First-principles data

La2H2TeS (P-3m1) / DFT (r2SCAN) / average volume per atom 20 Å^3/atom
RbTaOCl4 (C2) / r2SCAN+rVV10 / energy above the convex hull 13 meV/atom / atomisation energy per atom 4.66 eV/atom / density ρ 4.15 g/cm^3 / formation enthalpy with spin-orbit coupling -2.186 eV/atom
Hf4RhIn (P4/mmm), biaxial ε∥ = -2.4%, (001) plane / DFT (LDA) / theoretical band-gap energy 0.0 eV
W5Nb4 (C2/m) / r2SCAN+D3(BJ)-ATM / average volume per atom 17 Å^3/atom
PbO (Fm-3m) / DFT (LDA) / average volume per atom 17 Å^3/atom [measured: PbO (P4/nmm): volume = 19.83 Å³/atom (295 K, diffraction)]
(111)-oriented K2RuSnH6 surface (Fm-3m) / DFT (r2SCAN) / E_surf 0.2 J m-2
In4Al2PSb5 (P3m1), biaxial ε∥ = +1.5%, (0001) plane / DFT (r2SCAN) / theoretical band-gap energy 0.0 eV
CsGeI2Br (Cm) / hybrid DFT (HSE06) / theoretical band-gap energy 1.1 eV
CoIrNi2Cu2 (C2/m) / DFT (r2SCAN) / average DOS within approximately ±0.2 eV of the Fermi level 0.829 states/eV per atom / spin polarization ratio near the Fermi energy -50.56 % / maximum spin magnetic moment on a single atom 2.013 μB
Sr2BN2Br (R-3m) / DFT (r2SCAN) / mh* (ab plane) 4.2 m0
HfRhGa5 (P4/mmm) / DFT (r2SCAN) / partial DOS of Hf 5d states at EF per eV and Hf atom 0.53 / partial DOS of Rh 4d states at EF per eV and Rh atom 0.30 / partial DOS of Ga 4s states at EF per eV and Ga atom 0.063 / partial DOS of Ga 4p states at EF per eV and Ga atom 0.18
Hf2NiPdCu2In2 (P-4m2) / DFT (r2SCAN) / reflectance (λ = 450 nm) 37 % / reflectance (λ = 550 nm) 41 % / reflectance (λ = 633 nm) 50 % / reflectance (λ = 650 nm) 53 %